Calculated properties

InO3Sb (R-3) by HSEsol (remark: doubtful) -> CBM effective mass 1.30 m₀
PPdRbS4 (I4/mcm) by r²SCAN+rVV10 -> CBM effective mass 0.73 m₀
vanadium(IV) oxide (Pbca) by r²SCAN+U -> CBM effective mass 1.10 m₀
Al5P3Sb2 (I-4m2) by r²SCAN+D4 -> CBM effective mass 0.40 m₀
AuOTeY (Cmme) by r2SCAN -> CBM effective mass 0.62 m₀
ordered In0.5Ga0.5P (P3m1), -1.5% biaxial strain in the (0001) plane by vdW-DF-cx -> CBM effective mass 0.09 m₀; vs lab value: In0.5Ga0.5P (alloy, F-43m): electron mass 0.092 m_e (film, optically detected cyclotron resonance)
Cl6K2RuTl (P-1) by r²SCAN+rVV10 -> CBM effective mass 2.20 m₀
Cu6MnSe8Ta (F-43m) by r2SCAN -> CBM effective mass 1.80 m₀